Simulation summary

With DFT-PBEsol, we obtain for ordered CaBr<sub>1.5</sub>Cl<sub>0.5</sub> in Pm a ΔH<sub>f</sub> of -2.24 eV per atom.
Calculations on ordered In<sub>0.5</sub>Al<sub>0.5</sub>S in I4/mcm with DFT-HSE06 yield a calculated VBM–CBM gap of 0.33 eV.
Calculations on T′-Sm2CuO4 in I4/mmm with PBEsol, harmonic yield a PBEsol highest phonon frequency ω<sub>max</sub> of 599 cm⁻¹, a PBEsol minimum phonon frequency ω<sub>min</sub> (negative if imaginary, otherwise set to 0) of 0 cm⁻¹ and a softest optical mode frequency at q = 0 in GGA-PBEsol (negative if unstable) of 114 cm⁻¹.
Calculations on CrNbF<sub>6</sub> in R-3 with DFT-HSE06 yield a calculated VBM–CBM gap of 1.39 eV.
With DFT-r2SCAN, we obtain for Li<sub>3</sub>Sb(BO<sub>3</sub>)<sub>2</sub> in P2<sub>1</sub>/c a mass per unit volume of 3.45 g/cm³, a decomposition energy ΔE<sub>d</sub> (compound minus competing phases) of 129 meV per atom and an atomisation energy per atom of 5.22 eV per atom.
With r²SCAN+rVV10, we obtain for Ti(SeO<sub>3</sub>)(SeO<sub>4</sub>) in P3 a ΔH<sub>f</sub> of -1.50 eV per atom.
With DFT-PBE, we obtain for NiBr<sub>2</sub> in R-3m a net magnetic moment μ of 0.00 Bohr magnetons per atom.
With DFT-r2SCAN, we obtain for TlTeF<sub>5</sub> in Pbcm a hole self-trapping energy of 1.33 eV and a position of the hole polaron level relative to the valence band edge of 2.90 eV.
Calculations on hexagonal YH<sub>3</sub> in P6<sub>3</sub>cm with QSGW yield a minimum vertical gap E<sub>g</sub>,dir in qsGW of 1.46 eV. In the lab, YH3 (P63cm) shows an optical gap of 2.66 eV (at room temperature, by optical transmission, on an epitaxial film).
Calculations on Ca5Al5Si3H2 in R3m with DFT-r2SCAN yield a mean atomic volume of 21.3 Å3/atom.
Calculations on NaBiSe<sub>2</sub> in R-3m with DFT-HSE06 yield a calculated E<sub>g</sub>^dir of 1.84 eV.
Calculations on K<sub>3</sub>CrO<sub>4</sub> in C2 with r²SCAN+U yield a max. atomic moment of 0.77 μ_B, a μ_0M_s of 0.08 T and a ferromagnetic stabilization energy relative to the lowest competing magnetic order of 0.0 meV per magnetic atom.
Calculations on Pb<sub>3</sub>TiO<sub>5</sub> in P1 with r²SCAN+rVV10 yield a mean atomic volume of 17.4 Å3/atom.
Calculations on Ti2TaC3 in P63/mmc with DFT-r2SCAN yield a net magnetic moment μ of 0.00 Bohr magnetons per atom.
With PBE+D3(BJ), we obtain for LiOH in P4/nmm (ε = +1.5% along [100], all other strain components zero) a low-frequency dielectric constant of 6.8.
With r²SCAN+rVV10, we obtain for Si<sub>3</sub>H<sub>6</sub>S in P1 a mean atomic volume of 15.3 Å3/atom.
Calculations on ordered Na<sub>0.5</sub>Li<sub>2.5</sub>P in P3m1 with DFT (LDA) yield a conduction-band effective mass of 0.35 m₀.
Calculations on Li2CuGeO4 in P4/nmm with DFT-r2SCAN yield a max. atomic moment of 0.63 μ_B, a μ_0M_s of 0.00 T and a ferromagnetic stabilization energy relative to the lowest competing magnetic order of -29.9 meV per magnetic atom.
With LDA (VWN), we obtain for HfNiGe in F-43m (-2.4% (001) biaxial strain) a conduction-band effective mass of 0.65 m₀.
Calculations on alpha-HfF<sub>4</sub> with DFT-r2SCAN yield a mean atomic volume of 11.9 Å3/atom. In experiments on HfF4 (C2/c), the volume is 11.89 Å³/atom (diffraction).
With r²SCAN+rVV10, we obtain for CsCrI<sub>3</sub> in Pm-3m a mean atomic volume of 37.1 Å3/atom.
With DFT-HSE06, we obtain for RbBF<sub>4</sub> in I-4 a mean atomic volume of 16.4 Å3/atom. As measured, RbBF4 (Pnma) has a volume of 15.61 Å³/atom (diffraction).
Calculations on Rb<sub>3</sub>Mn<sub>2</sub>F<sub>9</sub> in C2 with r²SCAN+U+rVV10 yield a calculated VBM–CBM gap of 1.16 eV.
Calculations on KNiSe<sub>2</sub> in R-3m with DFT-r2SCAN (remark: the magnetic order is undecided) yield a net magnetic moment μ of 0.00 Bohr magnetons per atom.